Computed values

compound; symmetry; case; theory; remark; result; lab value
Ti3SnO8; P2; -; r2SCAN; signs depend on the cell's orientation; "piezoelectric charge constant (d14) -4.2 pC/N; piezoelectric charge constant (d16) 22.9 pC/N; piezoelectric charge constant (d21) -1.1 pC/N; piezoelectric charge constant (d22) 3.7 pC/N; piezoelectric charge constant (d23) 1.1 pC/N; piezoelectric charge constant (d25) 0.3 pC/N"; -
BaGaB4O8(OH)·H2O; C2/c; -; HSE06; -; computed energy gap 7.03 eV; -
hafnium disulfide; P6₃/mmc; -; HSE06 + spin-orbit coupling; -; "σ_a/τ (undoped, 900 K) 0.00023 ×10¹⁸ per Ω m s; intrinsic c-axis conductivity normalised by the relaxation time τ at 900 K 0.00019 ×10¹⁸ per Ω m s"; -
Y₃Co₄B₄C₃; I4/mmm; -; r2SCAN + spin-orbit coupling; -; "magnetocrystalline anisotropy K -0.71 MJ/m³; magnetic anisotropy ΔE -0.18 meV per magnetic atom"; -
Fm-3m Al(100) on P63mc AlN(10-10), fit 2; -; -; r2SCAN+rVV10; this method failed a lab check: work of separation; ideal work of separation (W_sep) 2.15 J/m2; -
C₈H₂₀ClCrNO₃; C2; -; r2SCAN+rVV10; -; "average volume of nitrogen atoms by Bader partitioning 7.2 Å3; average volume of hydrogen atoms by Bader partitioning 5.7 Å3; average volume of chromium atoms by Bader partitioning 7.7 Å3; average volume of carbon atoms by Bader partitioning 8.5 Å3; average volume of oxygen atoms by Bader partitioning 17.7 Å3; average volume of chlorine atoms by Bader partitioning 31.6 Å3"; -
PZT 50/50; Pm; -; r2SCAN; -; "energy above the convex hull 30 meV/atom; cohesive energy 5.92 eV per atom; volumetric mass density 7.85 g/cc; formation energy with SOC -2.551 eV per atom"; -
NaTiSnCl₆; C2/c; -; r2SCAN+U+rVV10; -; "Bader partial charge averaged over Na sites 0.88 e; Bader partial charge averaged over Ti sites 1.93 e; Bader partial charge averaged over Sn sites 1.41 e; Bader partial charge averaged over Cl sites -0.70 e"; -
Ir₆Zn₃ZrAl₂; Immm; -; OFR2; -; computed energy gap 0.00 eV; -
LaGaSe₂; Pm; -; r2SCAN+rVV10; -; effective mass of electrons 0.54 mₑ; -
FeF2; I4/mmm; -; TM; -; magnetization M 0.00 μ_B/atom; "FeF2 (amorphous): saturation moment per atom = 1.3 μB (film, approximate; saturated at high field, below 21 K, magnetization)"
germanium selenide; P6₃/mmc; under 0.5 GPa; r2SCAN; -; mean atomic volume 22.6 Å³/atom; GeSe (Pnma) at ambient pressure: volume = 22.91 Å³/atom (diffraction)
AgB₃O₅; Pna2₁; -; r2SCAN; -; "root-mean-square displacement of Ag along one axis at 298 K 0.108 Å; root-mean-square displacement of B along one axis at 298 K 0.069 Å; root-mean-square displacement of O along one axis at 298 K 0.076 Å"; -
Tm₃Ni₆Si₂; Im3̄m; -; r2SCAN; -; "main component V_zz of the EFG tensor at Ni 2.03 ×10²¹ V/m²; η_Q(Ni) 0.50; unsigned quadrupole coupling constant (QCC) of Ni 7.95 MHz; highest-frequency Ni NQR line 4.14 MHz; main component V_zz of the EFG tensor at Si 0.01 ×10²¹ V/m²"; -
NbVW₂S₈; Pmm2; -; r2SCAN+rVV10; -; magnetization M 0.00 μ_B/atom; -
MnNb₃Se₆; P6₃22; -; r2SCAN; -; K_0 65 GPa; -